alpha-V2O5 (Pmmn): calculated and measured properties

### Static dielectric constant
| source | value | notes |
|---|---|---|
| experiment | 13.84 | - |
| experiment | 13.8 | - |
| experiment | 14 | - |
| r2SCAN and r2SCAN+rVV10 | 18.1 | calculated |
| PBE+U+D3(BJ)-ATM | 15.25 | calculated |
| r2SCAN+D3(BJ) | 17.48 | calculated |
| r2SCAN+U | 16 | calculated |
| r²SCAN | 16.6 | calculated |
| GGA-PBEsol | 17.29 | calculated |
| r2SCAN+D3(BJ)-ATM | 17.29 | calculated |
| r2SCAN+rVV10 | 18.1 | calculated |
| PBE+D3(BJ) | 18.43 | calculated |

### Volume
| source | value | notes |
|---|---|---|
| experiment | 12.80 Å³/atom | 292 K, diffraction |
| experiment | 12.91 Å³/atom | diffraction |
| experiment | 12.65 Å³/atom | diffraction |
| AM05 | 14.18 Å³/atom | calculated |
| optB86b-vdW | 12.7 Å³/atom | calculated |
| r2SCAN+U+rVV10 | 12.35 Å³/atom | calculated |
| PET-OMAD-S+D3(BJ) (machine-learned potential) | 12.15 Å³/atom | calculated |
| optB88-vdW | 12.67 Å³/atom | calculated |
| HSE | 13.82 Å³/atom | calculated |
| r2SCAN+D3(BJ) | 12.44 Å³/atom | calculated |
| PBE+D3 | 12.94 Å³/atom | calculated |
| r²SCAN | 12.74 Å³/atom | calculated |
| LDA | 11.62 Å³/atom | calculated |
| HSEsol | 12.66 Å³/atom | calculated |
| PBE+D3(BJ) | 12.93 Å³/atom | calculated |
| GGA-PBE | 13.31 Å³/atom | calculated |
| PBE0 | 13.78 Å³/atom | calculated |

### Heat capacity at 300 K
| source | value | notes |
|---|---|---|
| experiment | 130 J/(mol K) | heat capacity, 298 K |
| experiment | 130.6 J/(mol K) | heat capacity, 298.15 K |
| r2SCAN+rVV10 | 125.3 J/(K mol V2O5) | calculated |